| Compound | Space group | System | Theory | Remark | Result | measured |
|---|---|---|---|---|---|---|
| orthorhombic Cd4PbSe5 | Imm2 | +1.8% shear, axes [100] and [010] | LMBJ | - | calculated direct band gap 2.344 eV | - |
| monoclinic Ba2GaNSn | P21/m | - | r²SCAN+rVV10 | - | maximum ρλ over the transport axes 876 ×10⁻¹⁶ Ω m² | - |
| GeGa2O4 | Ama2 | -2% biaxial strain in the (010) plane | r2SCAN | without LO-TO splitting | maximum zone-center phonon frequency (no LO-TO splitting) 868 cm^-1 | - |
| L12 Cu3Pt | - | at a temperature of 600 K | r2SCAN | - | cubic-to-harmonic force ratio in percent at classical thermal displacements 27; four-phonon scattering as a percentage of all scattering of heat-carrying phonons 15; percentage contribution of tunneling to thermal conductivity 6 | - |
| tetragonal STi3 | P42/n | - | r2SCAN | - | formation energy per atom -0.9 eV/atom | - |
| monoclinic Cd2OS | Cm | - | r2SCAN | - | electron–LO-phonon coupling constant α_e 0.444; polaron binding energy for electrons 19 meV; polaron mass for electrons 0.12 m0; hole Fröhlich coupling constant 1.40; hole polaron stabilization energy 60 meV; mean polar LO phonon energy 43 meV | - |
| tetragonal potassium μ-oxo-bis(pentachlororuthenate(IV)) (K4Ru2OCl10) | I4/mmm | - | r²SCAN+rVV10 | - | rms displacement of K along c at 298 K 0.153 Å; rms vibrational amplitude of potassium in a direction perpendicular to c at 298 K 0.181 Å; rms displacement of Ru along c at 298 K 0.101 Å; rms vibrational amplitude of ruthenium in a direction perpendicular to c at 298 K 0.112 Å; rms displacement of O along c at 298 K 0.103 Å; rms vibrational amplitude of oxygen in a direction perpendicular to c at 298 K 0.114 Å | - |
| MgZr4C3 | R-3m | - | r2SCAN | - | r2SCAN electron-phonon resistivity at 300 K in the lowest-resistivity direction, including any SOC correction 25.16 μΩ-cm | - |
| tetragonal FeMnPt2 | P4/mmm | - | r²SCAN with spin–orbit coupling | - | total spin magnetisation (μ₀M_spin) 0.75 T | - |
| monoclinic AgGaMg2O3Se | Cm | - | GW (G0W0@HSE06) | - | calculated direct band gap 2.889 eV | - |
| tetragonal TaV2W3 | P4/mmm | - | r2SCAN | - | color coordinate L* 79; a* value 1; b* value 1; C* 1 | - |
| ScHfAu4Si2 | Amm2 | - | r2SCAN | - | density of states within about 0.2 eV of the Fermi energy 0.266 states/eV per atom | - |
| LaGaO2 | P21 | - | r2SCAN | - | formation energy per atom -2.7 eV/atom | - |
| orthorhombic Pd13Zn3 | Amm2 | - | r2SCAN | - | maximum ρλ over the transport axes 11.8 ×10⁻¹⁶ Ω m² | - |
| rhombohedral Br6NaTl2V | R-3 | - | r²SCAN+U+rVV10 | - | magnetization M 0.2 μB per atom | - |
| TiTa6Mo5 | Cmmm | - | r2SCAN | - | μ_Ti 0.33 Bohr magnetons | - |
| monoclinic cuprous oxide (Cu2O) | C2/m | - | a learned potential, quasi-harmonic to first order, on a structure that the potential relaxed and DFT didn't | - | mean linear thermal expansivity at 300 K calculated with a machine-learned force field (MLFF) 0.5 ppm/K; average coefficient of linear thermal expansion between 300 and 1000 K from a machine-learned interatomic potential 1.8 ppm/K; Grüneisen parameter γ at 300 K (MLIP) 0.050; (∂P/∂T)_V at 300 K from a machine-learned interatomic potential 0.13 MPa/K | Cu2O (Pn-3m): linear thermal expansion coefficient = 0.23 10⁻⁶/K (283 K); Cu2O (cubic, Pn-3m): Grüneisen parameter = 0.235 (from measured expansion, bulk modulus and heat capacity) |
| PbSb2O6-type calcium metaantimonate | - | - | r2SCAN | - | formation energy per atom -2.1 eV/atom | - |
| (11-21) trigonal Mo2Tc surface | P-3m1 | - | r²SCAN+rVV10 | - | work function 4.2 eV | - |
| Co7Mo6 μ phase | - | - | r2SCAN | - | √⟨u²⟩ per Cartesian component for Mo at 298 K 0.069 Å; √⟨u²⟩ per Cartesian component for Co at 298 K 0.066 Å | - |
| cubic EuNbO6Ra2 | Fm-3m | - | r2SCAN | - | formation energy per atom -3.1 eV/atom | - |
| orthorhombic perovskite scandium aluminate | - | - | r2SCAN | - | electron–LO-phonon coupling constant α_e 5.18; polaron binding energy for electrons 477 meV; hole Fröhlich coupling constant 3.28; hole polaron stabilization energy 298 meV; mean polar LO phonon energy 86 meV | - |
| Sr2CdO3 | P-3m1 | - | PBEsol | without LO-TO splitting | maximum zone-center phonon frequency (no LO-TO splitting) 438 cm^-1 | - |
| amorphous Al2SiO5 | - | P on Si's site, mean over sites | r2SCAN | the same calculation in HSE06 failed its lab check; a learned potential made the glass | donor level (0/+) above E_v 3.94 eV; acceptor level (−/0) above E_v 2.37 eV; transition level (−/+) above E_v 3.15 eV | - |
| monoclinic Ir2Ni4Sr3 | C2/m | - | r2SCAN | - | nearest-neighbour Ni–Ir distance 2.44 Å; d_NN(Ni–Ni) 2.44 Å; nearest-neighbour Sr–Ni distance 2.85 Å | - |
| monoclinic bismuth oxyselenide (Bi2O2Se) | C2/c | conduction electrons | HSE06 with spin–orbit coupling | - | thermoelectric power at 300 K and a carrier density of 1e+18 cm⁻³ -427 μV K⁻¹; thermoelectric power at 300 K and a carrier density of 1e+19 cm⁻³ -234 μV K⁻¹; thermoelectric power at 300 K and a carrier density of 1e+20 cm⁻³ -81 μV K⁻¹; thermoelectric power at 300 K and a carrier density of 1e+21 cm⁻³ -21 μV K⁻¹ | - |
| NiPtO3 | R-3 | temperature: 300 | r²SCAN+U | - | four-phonon contribution to the total scattering rate of heat-carrying phonons at 300 K (BTE, r2SCAN+U) 4.5 %; Λ_50 (r2SCAN+U phonon BTE, 300 K) 129.3 nm | - |
| Y15HfO24 | C2 | - | r2SCAN | - | orbital-resolved DOS at E_F for Y 4d (eV⁻¹ per Y atom) 0.18; orbital-resolved DOS at E_F for Hf 5d (eV⁻¹ per Hf atom) 0.061; orbital-resolved DOS at E_F for O 2p (eV⁻¹ per O atom) 0.025 | - |
| monoclinic Se7Sn5 | C2/m | conduction electrons | HSE06 with spin–orbit coupling | - | thermoelectric power at 600 K and a carrier density of 1e+21 cm⁻³ -31 μV K⁻¹ | - |
| Na3SmMn3O3(AsO4)3 | P63/m | - | r²SCAN+U shifted to the HSE06 gap | 4f levels left out | absorption threshold for vertical transitions at α = 1 μm⁻¹ 3.22 eV; calculated absorption onset energy minus bandgap 0.16 eV; absorption threshold for vertical transitions at α = 10 μm⁻¹ 4.49 eV; absorption coefficient at 589 nm from direct transitions 0.00 per μm; maximum theoretical PV efficiency for a 0.5-micrometer-thick absorber (direct absorption only) 2.6 % | - |
| trigonal Fe2HfP2 | P-3m1 | - | r2SCAN | - | color coordinate L* 73; a* value 3; b* value 3; C* 5 | - |
| cubic lithium hexahydridoplatinate(IV) (Li2PtH6) | Fm-3m | conduction electrons | HSE06 with spin–orbit coupling | - | largest ratio of power factor to scattering time at 300 K 8.3 ×10¹⁰ W/(m K² s); largest ratio of power factor to scattering time at 600 K 23 ×10¹⁰ W/(m K² s); largest ratio of power factor to scattering time at 900 K 42 ×10¹⁰ W/(m K² s) | - |